Computed values

DFT-r2SCAN predicts that a self-trapped electron in Hf3ZrO8 [P-1] has a self-trapping energy of 0.29 eV, an energy level below the conduction band minimum of 1.00 eV and a strain energy of the distorted lattice of 0.71 eV.

DFT-r2SCAN predicts that B3As2Sb [I-4m2] has a V/N of 15.1 Å^3/atom.

PET-OMat-S (machine-learned potential) gives scandium hafnium nitride (Sc2HfN) [Immm] (-2.4% isotropic strain within the (001) plane) (remark: without LO-TO splitting) a highest phonon wavenumber at q = 0 (without LO–TO splitting) of 548 1/cm.

DFT-r2SCAN gives Sr2Mn2OSe2F2 [I4/mmm] (at 300 kelvin) a lattice thermal conductivity κ_L of 1.7 W/mK, a lattice thermal conductivity without isotope scattering of 1.7 W/mK, a κ_lat (grain size 100 nm) of 1.5 W/mK, a lattice contribution to the thermal diffusivity of 0.80 mm²/s, an isochoric volumetric heat capacity of 2.13 MJ/(m³ K) and a heat-capacity-weighted anharmonic linewidth (% of frequency) of 6.1.

DFT-r2SCAN gives Ag(OH)F [P212121] an O–H nearest-neighbor distance of 1.00 Å, a H–F nearest-neighbor distance of 1.57 Å and an Ag–F nearest-neighbor distance of 2.12 Å.

DFT-HSE06 gives Cu3Zn2AsO6 [R-3c] a computed bandgap of 2.04 eV.

MEAM (force field) gives the V-Pd compound V5Pd [Cmmm] (-2.25% [001] uniaxial strain, lateral dimensions fixed) (remark: doubtful: it relaxed to a cell whose proportions differ from the given one's by over 8%; without LO-TO splitting) a highest phonon wavenumber at q = 0 (without LO–TO splitting) of 305 1/cm.

the Boltzmann equation for a metal (on r2SCAN's electron-phonon coupling, with PBEsol's spin-orbit correction) predicts that the Ti-Os-Zn compound Ti3Os2Zn [P4/mmm] has an electron λ_mfp (300 K, r2SCAN, any SOC correction applied) of 45.8 nm, a resistivity due to electron-phonon scattering at room temperature of 17.30 μΩ-cm, a 300 K resistivity of 8-nm-wide square nanowires from r2SCAN, corrected for spin-orbit interaction where applicable of 73.4 μΩ-cm, an electron transport relaxation time τ_tr at room temperature (Drude model, r2SCAN, incl. any SOC correction) of 84.6 fs, a r2SCAN electrical resistivity anisotropy ratio (max/min, including any SOC correction) of 1.06 and a minimum over directions of the phonon-limited resistivity ρ at room temperature (r2SCAN, with SOC correction if any) of 16.69 μΩ-cm.

DFT-HSE06 predicts that Si on Ga's site next to a vacancy of As in zinc-blende GaAs [F-43m] (remark: Si_Ga–v_As(-1) can rearrange into a lower defect; Si_Ga–v_As can rearrange into a lower defect; v_As can rearrange into a lower defect) has an E_bind (positive if bound) for Si_Ga^{1+} + V_As^{1-} + e⁻ → (Si_Ga-V_As)^{1-} of 0.62 eV.

DFT-r2SCAN gives hexagonal Mn3Ge [P63/mmc] ([0001] axis strained uniaxially by -0.75%) a magnetization M of 2.61 μ_B/atom. Experimentally, unstrained Mn3Ge (D0_22, I4/mmm) has a saturation moment per atom of 0.23 μB (298 K, composition Mn3.4Ge).

DFT-r2SCAN predicts that a disordered solid solution of MnCoSiGe (Ge fraction 0.75) [Pnma] has an alloy formation energy relative to the end members of 1.1 meV atom⁻¹, an alloy interaction parameter of 0.018 eV per shared site, a spin magnetisation per atom of 1.33 μ_B/atom, a ρ of 7.63 g/cc and a volume in excess of the Vegard's law prediction of 0.0 %.

r2SCAN+SOC gives TiCoAl2 [P4/mmm] an orbital contribution to the Ti magnetic moment with spins oriented along the c axis of -0.009 Bohr magnetons and a m_L(Ti) with spins along the a direction of -0.001 Bohr magnetons.

r2SCAN+U gives barium copper palladium oxide (BaCu3Pd4O12) [Im-3] a V/N of 10.7 Å^3/atom.

RS-DDH predicts that Cs2Rb2HgSb2 [R-3m] (-2% biaxial strain in the (0001) plane) has a computed direct gap E_g,dir of 1.784 eV.

vdW-DF3-opt2 predicts that orthorhombic Ag8GeS6 (remark: it relaxed far from the starting structure) has an E_form of -0.15 eV/atom. Measurements on it find a formation enthalpy of -287.9 kJ/mol (powder, 298 K, EMF with Ag4RbI5 solid electrolyte).

PET-MAD-S 1.6 (machine-learned potential) predicts that the Pd-Hg-In compound PdHgIn4 [Imma] has a shear sound speed (polycrystalline) of 1.434 km/s and a Θ_D (elastic) of 166.7 K.